Compound & Space group & System & Functional & Remark & Result & expt. \\
\hline
KSb$_4$F$_{13}$ & I$\bar{4}$, #82 & - & r²SCAN & - & bulk modulus B$_0$ 23 GPa & - \\
Sn$_5$Se$_4$ & P2$_1$/c, #14 & - & r²SCAN+rVV10 & - & average QTAIM atomic volume of Sn 26.4 Å3; average QTAIM atomic volume of Se 31.9 Å3 & - \\
cryolite-type Na$_3$VF$_6$ & - & - & r²SCAN+U & without LO-TO splitting & maximum zone-center phonon frequency (no LO-TO splitting) 545 1/cm & - \\
BaSrIn$_2$ & Pmm2, #25 & - & r²SCAN & - & ε′(633 nm) 0.91; ε$_2$ at 633 nm 19 & - \\
Cd2Ta2O7 & Fd-3m & - & r²SCAN shifted to the HSE06 gap & - & zero-frequency electronic refractive index 2.16; electronic contribution to the dielectric constant 4.67; optical constant n at 589 nm 2.23; V$_d$ 25; direct-transition absorption onset at α = 1 × 10⁴ cm⁻¹ 4.16 eV; calculated absorption onset energy minus bandgap 0.52 eV & - \\
Pd4Tl3 & R-3 & - & GGA-PBEsol & without LO-TO splitting & maximum zone-center phonon frequency (no LO-TO splitting) 189 1/cm & - \\
inverse Heusler Fe$_2$CuAl & - & - & r²SCAN & - & L* 77; a* value -3; b* 2; chroma C* 3 & - \\
Hf$_2$VC$_2$N & Imm2, #44 & - & r²SCAN & - & calculated energy band gap 0.00 eV & - \\
C7H6N4O4 & P-1 & - & r²SCAN+rVV10 & - & average volume per atom 9.4 Å³/atom & volume = 10.30 Å³/atom (295 K, diffraction) \\
Ta$_5$W$_4$Mo & P4/mmm, #123 & uniaxially strained by +1.5% along [110] & GGA-PBEsol & - & density of states within about 0.2 eV of the Fermi energy 0.664 states/eV per atom; E$_{strain}$ 2.396 meV/atom; uniaxial stress σ (positive in tension) 3.273 GPa & - \\
ferroelectric LiNbO$_3$ & - & indium on the lithium site & r²SCAN with HSE06 band edges & further charges may be stable & N$_{unpaired}$ (q = +2) 0.00; N$_{unpaired}$ (q = +1) 1 & - \\
CsK$_2$VF$_6$ & P2$_1$/c, #14 & - & r²SCAN+U & - & average volume per atom 18.4 Å³/atom & - \\